DFT results

We ran r2SCAN with spin–orbit coupling on CuAg2SbSe4 (space group I-42m) (remark: The undoped crystal's own electrons and holes change the coefficient by 10 μV/K or more up to 10²⁰ per cm³ at 300 K, up to 10²¹ at 600 K and up to 10²¹ at 900 K, and the second set's often at heavier doping and lower temperature too. Those values hang on the overlap, and on giving electrons and holes the same relaxation time. r2SCAN can close a real gap) and found that its σ/τ (undoped, 300 K) is 18 ×10¹⁸ per Ω m s, its σ/τ (undoped, 600 K) is 22 ×10¹⁸ per Ω m s and its σ/τ (undoped, 900 K) is 27 ×10¹⁸ per Ω m s.

We ran DFT-HSE06 on a substitutional titanium impurity at the indium site adjacent to a substitutional tin impurity at the indium site in bixbyite In2O3 and found that its binding energy Eb for Fermi level at the host's own trapped hole's level (energy released on pairing) is -0.34 eV, its binding energy Eb for EF at midgap (energy released on pairing) is -0.34 eV, its binding energy Eb for EF at the CBM (energy released on pairing) is -0.34 eV and its binding energy Eb for neutral pair from neutral constituents (energy released on pairing) is -0.34 eV.

We ran DFT-HSE06 on a substitutional magnesium impurity at the titanium site in rutile (TiO2) (remark: sensitive to the host's soft mode) and found that its metastable acceptor ionization energy (0/−1) is 0.50 eV, its metastable charge-state transition level (0/−1) under the CBM is 2.88 eV, its metastable charge-state transition level (−1/−2) referenced to the VBM is 0.29 eV and its metastable charge-state transition level (−1/−2) under the CBM is 3.09 eV.

When Sn3SrO4 (space group P-62c) is calculated with DFT-r2SCAN, the dNN(Sn–O) is 2.07 Å and the dNN(Sr–O) is 2.76 Å.

When Ga2ZnSe4 (space group Fd-3m) is calculated with GW (G0W0 from PBEsol), the theoretical minimum direct band gap is 1.365 eV. Experiment gives Ga2ZnSe4 (defective stannite, I-42m) a band gap of 2.44 eV (single crystal, 0 K, temperature-dependent optical absorption).

We ran DFT-r2SCAN on Ba3Pd4Sb4 (space group C2/m) and found that its ΔEf is -1.0 eV atom⁻¹.

When Sc2SiO5 (space group Pnma) is calculated with DFT-PBEsol, the median optical transition energy E_med is 8.486 eV.

We ran r2SCAN+rVV10 on CmOI (space group P4/nmm) and found that its basal-plane hole effective mass is 0.79 m0 and its effective hole mass along the crystallographic c axis is 9.1 m0.